| compound | symmetry | case | theory | remark | result | experiment |
|---|---|---|---|---|---|---|
| MgHg2S3 | Cmc21 | Al on Mg's site, in the growth that favours it most | r2SCAN+rVV10 with HSE06 band edges | - | ΔE<sub>f</sub>(q = +1) with the Fermi energy at the VBM -1.48 eV; ΔE<sub>f</sub>(q = 0) with the Fermi energy at the VBM 0.26 eV | - |
| WPtAg | #129 | +1.2% equibiaxial strain in (001) | PET-OMat-S (machine-learned potential) | - | lowest optical phonon frequency at Γ (imaginary shown as negative) 30.81 1/cm | - |
| LiNdP4O12 | C2/c | - | r²SCAN | - | ω<sub>max</sub> 1340 1/cm; frequency of the highest longitudinal optical (LO) mode at the Γ point 1333 1/cm; phonon band centre 527 1/cm; Debye temperature θ<sub>D</sub> from the average phonon frequency 1011 K; largest phonon DOS gap 106 1/cm; zero-point energy (ZPE) 98.0 meV per atom | - |
| ZrSnTe4 | Cmc21 | - | r2SCAN+rVV10 | - | volume 32.1 Å3/atom | - |
| CaMg<sub>2</sub>N<sub>2</sub> (0001) (P-3m1)/SnS (100) (Pnma) stack | - | - | r2SCAN+rVV10 with HSE06 band edges | - | conduction band offset of CaMg<sub>2</sub>N<sub>2</sub> with respect to SnS 1.89 eV | - |
| BaZnCm<sub>2</sub>O<sub>5</sub> | #140 | - | r²SCAN | - | formation energy per atom -2.97 eV/atom | - |
| Pu<sub>3</sub>NH<sub>5</sub> | #15 | - | r²SCAN | - | conduction-band effective mass 4.50 m₀ | - |
| Ga<sub>7</sub>AlO<sub>12</sub> | #2 | aluminum vacancy diffusion, ion charge: 3, path: the easiest | HSE06 on a learned potential's paths | - | migration energy for hops restricted to the diffusing species' own sites 4.83 eV | - |
| B20 PtAl | - | - | LAK | - | formation energy per atom -1.07 eV/atom | formation enthalpy -199.9 kJ/mol (quoted from the de Boer and Pretorius compilations) |
| CrF<sub>3</sub> | #167 | - | r2SCAN+U | - | modulus of rigidity 46.4 GPa; tensile modulus 101 GPa | - |
| Al<sub>2</sub>SiO<sub>5</sub> | #12 | - | HSE06 | - | calculated lowest direct bandgap 7.30 eV | Al2SiO5 (Pnma): band gap 9.1 eV (single crystal, XPS valence edge plus core-level electron energy loss onset) |
| Nb2PdS5 | C2/m | holes | r2SCAN+SOC | The undoped crystal's own electrons and holes change the coefficient by 10 μV/K or more up to 10²¹ per cm³ at 300 K, up to 10²¹ at 600 K and up to 10²¹ at 900 K, and the second set's often at heavier doping and lower temperature too. Those values, of which some even have their sign reversed, hang on the overlap, and on giving electrons and holes the same relaxation time. r2SCAN can close a real gap. HSE06 gives these bands no gap | Seebeck coefficient at 600 K and a carrier concentration of 1e+18 cm⁻³ -9 μV/K; Seebeck coefficient at 600 K and a carrier concentration of 1e+19 cm⁻³ -9 μV/K; Seebeck coefficient at 600 K and a carrier concentration of 1e+20 cm⁻³ -6 μV/K; Seebeck coefficient at 600 K and a carrier concentration of 1e+21 cm⁻³ 13 μV/K | - |
| Ca2AgAl7 | P4mm | - | r²SCAN | - | worst-axis ρ<sub>0λ</sub> 197 ×10⁻¹⁶ Ω m² | - |
| chalcopyrite LiGaTe<sub>2</sub> | - | - | PBEsol | - | cell length a 6.314 Å; c 11.786 Å | a = 6.338, c = 11.701 Å (chalcopyrite, 300 K, powder XRD) |
| Cd4BeS5 | I-4 | - | r²SCAN | - | formation energy relative to the convex hull 25 meV per atom; cohesive energy 3.15 eV/atom; mass density 4.54 g cm⁻³ | - |
| NiRh<sub>2</sub>Ir<sub>8</sub> | #12 | - | r²SCAN | - | modulus of rigidity 198 GPa; tensile modulus 498 GPa; ν 0.26; mass density 19.7 g cm⁻³; modulus of hydrostatic compression 342 GPa; universal elastic anisotropy (A<sub>U</sub>) 0.24 | - |